r²SCAN run on tetragonal ZnCoAs (No. 129) finished: volume = 14.1 Å³ per atom
r²SCAN with HSE06 band edges run on MgLa on 4H-SiC(000-1) (remark: this method failed its lab check) finished: electron barrier = 1.88 eV, hole barrier = 1.25 eV
HSE run on ThCr2Si2-type Co2LaP2 (No. 139), at a pressure of 6 GPa finished: density of states within about 0.2 eV of the Fermi level = 0.408 states/eV per atom, spin polarisation near the Fermi level = 12.73 %, largest spin moment on one atom = 0.888 μB [experimental value: Co2LaP2 (tetragonal, I4/mmm) at ambient pressure: ordered moment = 0.4 μB (for Co)]
GGA-PBEsol run on B19 RhMo, +1.2% [100] uniaxial strain finished: volume = 14.4 Å³ per atom
r²SCAN run on tetragonal Mn2ThGe2 (No. 139) finished: sizes of spin moments (with spin-orbit coupling, Mn) = 3.60 μB
r²SCAN run on orthorhombic GaNi2Dy (No. 62) finished: volume = 15.7 Å³ per atom
HSE run on triclinic SnC2N2Se2 (No. 2) finished: computed band gap = 2.86 eV
r²SCAN run on tetragonal Al3ZnLa12 (No. 123) finished: mean Bader charge (La) = 0.51 e, mean Bader charge (Zn) = -1.36 e, mean Bader charge (Al) = -1.58 e